Simulation summary

Heusler AlZrPd2 (space group Fm-3m, #225) was studied in r²SCAN, where its ΔHf equals -0.83 eV atom⁻¹. Be2Ir2Rh2Mg (space group I4/mmm, #139) was studied in r²SCAN, where its magnetic moment per atom equals 0.00 μB per atom. Within PW91, In2Li3 (space group R-3m, #166) is found to have a mean atomic volume of 19.3 Å^3/atom. In the lab, In2Li3 (R-3m) shows a volume of 19.18 Å³/atom (diffraction). yttrium monotelluride (YTe) (space group P-6m2, #187) was studied in GGA-PBE, where its DOS within ~0.2 eV of EF equals 1.352 states/eV per atom and its avg. Fermi velocity vF equals 2.678 10⁵ m/s. Within GFN1-xTB (tight binding), ε-cobalt monosilicide (at 3 GPa) is found to have a mean atomic volume of 11.3 Å^3/atom. Fe2SrGe2 (space group Pmmn, #59) was studied in r²SCAN, where its theoretical VBM–CBM gap equals 0.00 eV. RaAcPtAu3 (space group P3m1) was studied in r²SCAN, where its calculated density equals 12.35 g/cm³, its cohesive energy per atom equals 4.35 eV atom⁻¹ and its density of states at the Fermi energy equals 0.33 per eV per atom. Within r2SCAN+U fit to orders, Monte Carlo, Cr2O5P (space group C2/c, #15) (transition: Néel) is found to have a Néel temperature TN from a fit to the energies of magnetic orderings of 143 K. Within GGA-PBEsol, Zr5Si3S (space group P63/mcm, #193) is found to have a smallest principal value of the plasma frequency tensor of 2.37 eV, a ħω_p (largest principal component) of 3.28 eV, a plasma energy along the a direction of 2.37 eV, a plasma frequency along the b axis of 2.37 eV, a plasma frequency ωp along c of 3.28 eV and an rms group velocity of electrons at the Fermi energy of 3.85 10⁵ m/s. Within Boltzmann equation in r2SCAN+rVV10, with Ba's mass set to 173, Ca2Ba2Sb2Te (space group P212121, #19) (temperature: 300, mass of: Ba, mass: 173.0) is found to have a directionally averaged κL at 300 K from the r2SCAN phonon BTE with one element's mass altered of 0.62 W m-1 K-1, a largest principal value of the r2SCAN BTE lattice thermal conductivity tensor at 300 K with the mass of one element artificially altered of 0.66 W m-1 K-1, a minimum over directions of the lattice thermal conductivity κl at 300 K from r2SCAN Boltzmann transport with mass substitution on one element of 0.59 W m-1 K-1, a lattice thermal conductivity anisotropy κ_max/κ_min at 300 K with one element's mass changed (BTE, r2SCAN) of 1.13, a κ_lat (avg., isotopically pure, 300 K, r2SCAN-BTE, mass of one element modified) of 0.62 W m-1 K-1 and a mean phonon Γ/ω at 300 K (r2SCAN BTE, atomic mass of one species altered) of 2.7 %. Within GGA-PBEsol, Nb2Rb3O6 (space group I4/mmm, #139) is found to have an ωln of 26.9 meV and a λep⟨(ħω)²⟩ of 462 meV². Within r²SCAN, Rb2BrCl (space group P4/mmm) (remark: doubtful: it includes the strain energy of another functional's geometry) is found to have an excess enthalpy over a mechanical mixture of Fm-3m RbCl and Fm-3m RbBr of 9.527 meV/atom. AlBiCa2O6 (space group R-3, #148) was studied in HSE, where its mean atomic volume equals 11.7 Å^3/atom. Within HSE, CuBTe2 (space group I-42d, #122) is found to have a theoretical VBM–CBM gap of 1.86 eV. lead(II) oxide (PbO) (space group P4/nmm, #129) was studied in rev-vdW-DF2, where its ΔHf equals -1.19 eV atom⁻¹. Measurements on PbO (P4/nmm) find a formation enthalpy of -217.3 kJ/mol (litharge, 298 K). Within HSE, AlBeBaI7 (space group P1, #1) is found to have a theoretical VBM–CBM gap of 3.97 eV.